DFT results

Q: What does PBEsol+DMFT give for hexagonal CrNbZrC (No. 187)?
A: The largest local d moment surviving at long times in the paramagnet is 0.719 μ_B, the maximum equal-time d-shell moment is 2.105 μ_B and the quasiparticle mass enhancement is 1.366.

Task: estimate the r2SCAN result for orthorhombic RhNiW (No. 44).
Answer: C44 175 GPa, C55 73.9 GPa and C66 171 GPa

Q: What does r2SCAN give for hexagonal In3Ni2Sc3 (No. 189)?
A: The indium 5p occupation number per atom is 2.4 and the centre of gravity of the occupied In 5p states with respect to the Fermi energy is -2.71 eV.

Q: What does r2SCAN give for orthorhombic Pt2PdB (No. 74)?
A: The atomic volume is 14 Å³ per atom.

Task: estimate the r²SCAN+rVV10 result for orthorhombic Pd3K2Se4 (No. 70).
Answer: average partial charge on potassium by Bader partitioning 0.82 e, average partial charge on palladium by Bader partitioning 0.07 e and average partial charge on selenium by Bader partitioning -0.46 e

Task: estimate the r2SCAN result for tetragonal Au4RhCa5 (No. 123).
Answer: compression modulus 59 GPa

Q: What does r²SCAN+DMFT at 600 K with a fixed double counting, paramagnetic give for V2PtN (P63/mmc)?
A: The charge gap of the paramagnetic DMFT solution is 0.0 eV, the mass enhancement m*/m from DFT+DMFT is 1.20, the Sommerfeld constant per formula unit calculated within DMFT is 7.5 mJ/(mol K²), the largest DMFT instantaneous on-site magnetic moment (z component) is 1.79 μ_B and the maximum persistent local magnetic moment along one axis in the paramagnetic state (DMFT) is 0.13 μ_B.

Q: What does r2SCAN give for tetragonal Na2TeO4 (No. 121)?
A: The atomic volume is 19 Å³ per atom.
Experiment gives Na2TeO4 (Pbcn) a volume of 13.22 Å³/atom (diffraction).

Q: What does r²SCAN shifted to the HSE06 gap give for cubic Pm2Pb2O7 (No. 227) (remark: 4f levels left out)?
A: The RI (long-wavelength limit) is 2.18, the high-frequency dielectric constant is 4.74, the refractive index n (λ = 589 nm) is 2.28, the E_onset (direct absorption, α = 1/μm) is 2.92 eV, the calculated offset of the absorption onset above the band gap is 0.70 eV and the E_onset (direct absorption, α = 10/μm) is 3.47 eV.

Task: estimate the r²SCAN+rVV10 result for tetragonal CoBaP (No. 129).
Answer: largest spin magnetic moment in an atom-centered sphere 0.63 μ_B

Q: What does HSE06 give for chalcopyrite ZnSiSb2?
A: The calculated direct gap Eg^dir is 1.29 eV, the bandgap calculated with spin–orbit coupling (SOC) is 0.97 eV, the crystallographic density Dx is 5.07 g cm⁻³ and the E_hull (compound itself excluded from the hull) is 49 meV atom⁻¹.

Task: estimate the r²SCAN with HSE06's shift result for Sn7Te62S31 glass (at.%) (remark: a learned potential made the glass).
Answer: n(1550 nm) 4.232